- Ga2BPAs2 (Imm2): GW (G0W0@HSE06) computed band gap 1.27 eV
- LaAgCuAl₃ (P6̄m2, #187), at the lattice parameters of LaAgCuZn₃: LDA computed band gap 0.00 eV
- Ba₃Ho₂P₄S₁₆ (Pbcn, #60), r2SCAN-optimized structure: G0W0@r2SCAN (remark: 4f levels left out) computed band gap 4.14 eV
- LaCuRhGe₂(100) (I4̄m2, #119), d_slab = 6.3 Å: HSE06 computed band gap 0.00 eV
- LiTlAgCl₃ (P2₁/m, #11): r2SCAN+rVV10 computed band gap 3.34 eV
- Sr2ZnAlIn2 (P1): HSE06 computed band gap 0.00 eV
- Ga4GeSb2Te (I-42m): DD-r2SCANH with spin-orbit coupling computed band gap 0.66 eV
- La4O (Pm-3m), -0.8% biaxial strain in the (110) plane: PBEsol computed band gap 0.00 eV
- Ag₂TeSe (P1, #1): r2SCAN+rVV10 computed band gap 0.00 eV
- LaCuO₃ (P4/mbm, #127): HSE06 computed band gap 1.67 eV
- LiMoPO (Pmma, #51): WC computed band gap 0.00 eV
- chromium diantimonide (CrSb₂) (Pnnm, #58): HSE06 computed band gap 0.00 eV; vs experiment: band gap 0.07 eV (marcasite)
- MgCd₂ZnSe₄ (I4̄, #82): HSE06 computed band gap 2.23 eV
- TiWS₂Se₂ (P3̄m1, #164), at the lattice parameters of NbWS₂Se₂: HSE03 computed band gap 0.00 eV
- iron dicarbide (FeC₂) (P6̄m2, #187): TASK computed band gap 0.00 eV
- Rb₂Cd₃Br₈ (C2/m, #12): HSE06 computed band gap 4.14 eV
- CsKS3 (Cmc21): HSE06 computed band gap 2.51 eV
- Ca₇Mn₁₆BeAs₁₆ (Pm, #6): HSE06 computed band gap 0.68 eV
- CsCm(SeO4)2 (P-3): HSE06 computed band gap 5.57 eV
- 6H-cadmium diiodide (P3m1, #156): GW (G0W0@PBEsol) computed band gap 3.40 eV; vs experiment: CdI2 (phase not stated): band gap 3.5 eV
- AgMgCl₄ (P2₁/c, #14): HSE06 computed band gap 1.46 eV
- AlN (Fm-3m), -2% biaxial strain in the (110) plane: HSE06 computed band gap 5.80 eV; vs experiment: unstrained AlN (P63mc): band gap 6.0 eV (direct)
- Zn₂GaO₂N (Cmc2₁, #36): HSE06 computed band gap 2.62 eV
- K₃NdHo₂Te₆ (C2/m, #12): r2SCAN+rVV10 (remark: 4f levels left out) computed band gap 1.54 eV